compound & symmetry & case & measured & functional & remark & calculated band-gap energy [eV] \\
\hline
monoclinic K$_{2}$SiSe$_{3}$ & C2/m & - & - & HSE06 & - & 2.77 \\
orthorhombic Na$_{2}$SiS$_{3}$ & Cmc2$_{1}$ & - & - & HSE06 & - & 4.19 \\
orthorhombic Ga$_{2}$PtMg & Cmcm & - & - & r2SCAN & - & 0.00 \\
orthorhombic Li$_{2}$Rb$_{3}$I$_{5}$ & Immm & (0 1 0)-oriented surface, 9.1 Å slab & - & HISS & - & 4.48 \\
zinc-blende MgSe & F-43m & - & band gap 4.05 eV (zinc blende, 300 K) & DD-r²SCANH & - & 4.47 \\
orthorhombic Mo$_{2}$TaTi & Cmcm & (0 1 0)-oriented surface, 8.9 Å slab & - & r2SCAN & - & 0.00 \\
rhombohedral Zn$_{4}$Mg$_{3}$O$_{7}$ & R3m & biaxially strained by +3% in the (0001) plane & - & HISS & - & 3.81 \\
hexagonal MnSe & P6$_{3}$mc & (10-10)-oriented surface, 10.8 Å slab & MnSe (P63mc): band gap 3.5 eV (nanostructure, optical gap) & r2SCAN & not the ground state & 0.73 \\
RbMo3Se3 & P63/m & - & - & HSE06 & - & 0.00 \\
Ni2PtSe4 & P-1 & - & - & HSE06 & - & 0.00 \\
tetragonal Al$_{8}$Ta & I4/mmm & at the lattice parameters of CrAl$_{8}$ & - & HSE06 & - & 0.00 \\
Y5GaTe4 & C2/c & - & - & r²SCAN+rVV10 & - & 0.00 \\
monoclinic CsTe$_{4}$ & P2$_{1}$/c & - & - & HSE06 & - & 0.90 \\
rhombohedral Sb$_{3}$Se$_{4}$ & R-3m & under uniaxial strain of -3.6% in the [11-20] direction & - & rev-vdW-DF2 & - & 0.00 \\
monoclinic C$_{2}$H$_{4}$N$_{4}$O$_{3}$S & P2$_{1}$/c & - & - & HSE06 & - & 4.38 \\
orthorhombic Nb$_{2}$SbO$_{7}$F & Cmmm & biaxially strained by -3% in the (001) plane & - & HSE06 & - & 3.44 \\